IrNi3Y4 [No. 25] by r²SCAN → ratio of absorption cross-section to particle volume for a small sphere suspended in water at wavelengths of 400 to 700 nm 16 μm²/μm³, ratio of absorption cross-section to particle volume for a small sphere suspended in water at wavelengths of 700 to 1350 nm 4.4 μm²/μm³
F7K3Zn2 [No. 139] by GGA-PBEsol → atomic volume 14.5 A^3/atom; vs observed: volume = 14.54 Å³/atom (diffraction)
CrGaRh2 [No. 123] by r²SCAN → maximum integrated spin magnetization within an atomic sphere 3.11 μB
Rb3TiF7 [P4/mbm], (110) surface, ending in half a plane of Rb2F2 over Rb, from the bulk band edges by r²SCAN → surface ionization energy 6.13 eV
GeNb4Ni [No. 124] by r²SCAN → average QTAIM atomic volume of Nb 16.5 Å³, average QTAIM atomic volume of Ni 14.6 Å³, average QTAIM atomic volume of Ge 17.6 Å³
Fr3Fe2Cl8 [C2/m] by HSE → calculated single-spin-channel band gap 6.00 eV
Nb2O9Sr4 [No. 2] by HSE → calculated minimum direct band gap 3.15 eV, calculated energy gap including spin-orbit interaction 3.04 eV
sulvanite (Cu3S4V) by r²SCAN → formation energy -0.72 eV/atom
Ca2P [No. 225] by r2SCAN+rVV10 → L* 51, a* 4, CIELAB b* -2, chroma C* 4
AuCa2Ge3Zn4 [No. 115] by r²SCAN → DOS(EF) 0.23 per eV per atom
InGaS3 [C2/m] by r2SCAN+rVV10 → atomic volume 23.1 A^3/atom
BCa3N3 [No. 123] by r²SCAN → electron polaron coupling constant α 1.43, polaron binding energy E_pol (electron) 85 meV, electron-polaron mass m_pol 0.52 mₑ, Fröhlich coupling constant α for holes 2.18, hole-polaron binding energy Eb 132 meV, hole-polaron mass m_pol 1.9 mₑ
Br6MgSn [No. 148], -3% biaxial strain in the (0001) plane by EV93 → mean electronic dielectric constant ε∞ 4.524, n∞ (orientational average) 2.127
GdHO5S [No. 14] by HSE → clamped-ion dielectric permittivity ε(∞) 3.00, refractive index 1.73, birefringence magnitude 0.020, sub-bandgap reflectance 0.072, αel 8.37 Å³ per formula unit
MgZnS2 [I-42d], (110) surface, 7.8 Å film by HSE → surface ionization energy 6.99 eV
ZnSc2GeO6 [P21/c] by r2SCAN+U → volumetric mass density 4.90 g/cm³
CdCl5KRb2 [No. 71] by r2SCAN + spin-orbit coupling → valence-band spin-splitting energy 0.00 meV, valence-band spin-splitting coefficient α 0.00 eV Å, CB spin splitting 0.00 meV, linear spin-splitting coefficient of the conduction band 0.00 eV Å
AlInN2(100) [wurtzite (11-20)]/boron subphosphide (0001) junction, fit 2 by r2SCAN+rVV10 → interface separation energy 4.05 J m-2, shortest nearest-neighbour distance across the interface 1.52 Å, interface dipole Δ -0.915 eV
Mo2Te6W [No. 187] by r2SCAN shifted to the HSE06 gap + spin-orbit coupling → calculated onset energy in excess of the band gap Eg 0.23 eV, lowest photon energy with direct absorption coefficient α_dir ≥ 10 μm⁻¹ 1.67 eV, 589 nm absorption coefficient due to k-conserving transitions 30 per μm, theoretical maximum power conversion efficiency of a 0.5 μm thick solar cell from direct absorption 25.5 %
Co3Mn4 [No. 148], neutral Co-site vacancy (VCo), Co-rich by r²SCAN → defect formation enthalpy ΔHf 2.39 eV
amorphous AlN, N vacancy, mean over sites by r²SCAN (remark: the same calculation in HSE06 failed its lab check in oxides; a learned potential made the glass) → (+3/+2) thermodynamic transition level above the valence band edge 0.56 eV, (+2/+1) thermodynamic transition level above the valence band edge 0.50 eV, (+1/0) thermodynamic transition level above the valence band edge 2.25 eV, (0/−1) thermodynamic transition level above the valence band edge 2.16 eV, (+3/+1) thermodynamic transition level above the valence band edge 0.53 eV, (+1/−1) thermodynamic transition level above the valence band edge 2.20 eV
Hf3TaP4 [P3m1] by r²SCAN → lowest q = 0 optical phonon frequency ν_opt (minus sign if imaginary) 82.91 1/cm
Ag3Cl2F6Mn [No. 12] by r2SCAN+U → average QTAIM atomic volume of Ag 17.9 Å³, average QTAIM atomic volume of Mn 6.3 Å³, average QTAIM atomic volume of Cl 24.5 Å³, average QTAIM atomic volume of F 13.4 Å³
InPd5Se [No. 123] by r²SCAN → critical temperature Tc (Coulomb pseudopotential μ* = 0.10) 0.19 K, critical temperature Tc (Coulomb pseudopotential μ* = 0.16) 0.00 K
B15Gd2K7O30Sr [No. 155] by r²SCAN → local magnetic moment on Gd 6.84 μB
Fe2PdSe4 [No. 12] by r²SCAN → 3d orbital population per Fe atom (occupied states) 6.4, Fe 3d-band center vs. EF (occupied states) -3.72 eV, 4d orbital population per Pd atom (occupied states) 9.0, Pd 4d-band center vs. EF (occupied states) -3.28 eV, 4p orbital population per Se atom (occupied states) 4.6, Se 4p-band center vs. EF (occupied states) -3.65 eV
HNi4Ti [No. 83] by r²SCAN → formation energy -0.26 eV/atom
ordered Sr3SbAs0.5P0.5 [No. 14] by r2SCAN+rVV10 shifted to the HSE06 gap → refractive index at 589 nm in a direction 9° from the a axis 3.48, refractive index at 589 nm approximately along c* 3.57, refractive index nb at 589 nm 3.71
Y5Zr [No. 65] by r²SCAN → DOS(EF) 0.91 per eV per atom
K3As [P63/mmc] by r2SCAN+rVV10 → electron effective mass m* 0.17 mₑ
Li2O [No. 136], -3.6% biaxial strain in the (110) plane by r2SCAN+D3(BJ)-ATM → atomic volume 8.6 A^3/atom; vs observed: unstrained Li2O (Fm-3m): volume = 8.22 Å³/atom (diffraction)
CaGaO5ScSr [No. 8] by HSEsol → calculated minimum direct band gap 4.50 eV, calculated energy gap including spin-orbit interaction 4.50 eV, volumetric mass density 4.49 g/cm³, signed distance to the hull of all other phases (positive above) 25 meV/atom